First-principles data

We ran r²SCAN on orthorhombic barium silicide (Pnma) ((010) in-plane biaxial strain of -0.75%) and found that its lattice constant a is 8.974 angstrom, its unit cell dimension b is 6.783 angstrom, its lattice parameter c is 11.51 angstrom, its volumetric mass density is 3.670 g cm⁻³, its average nearest-neighbor distance ⟨dNN⟩ is 2.725 angstrom and its shortest Si–X distance (X in the first shell) is 2.381 angstrom. When BaSi2 (Pnma) is measured, a = 8.92, b = 6.75, c = 11.57 Å (diffraction, on the paper's own axes). When unstrained BaSi2 (orthorhombic BaSi2 type, Pnma) is measured, the density is 3.54 g/cm³.
We ran r²SCAN on WTiSi3C5 (P3m1) (uniaxially strained by -1.6% along [11-20]) and found that its lattice constant a is 3.132 angstrom, its lattice parameter c is 13.49 angstrom and its volumetric mass density is 5.512 g cm⁻³.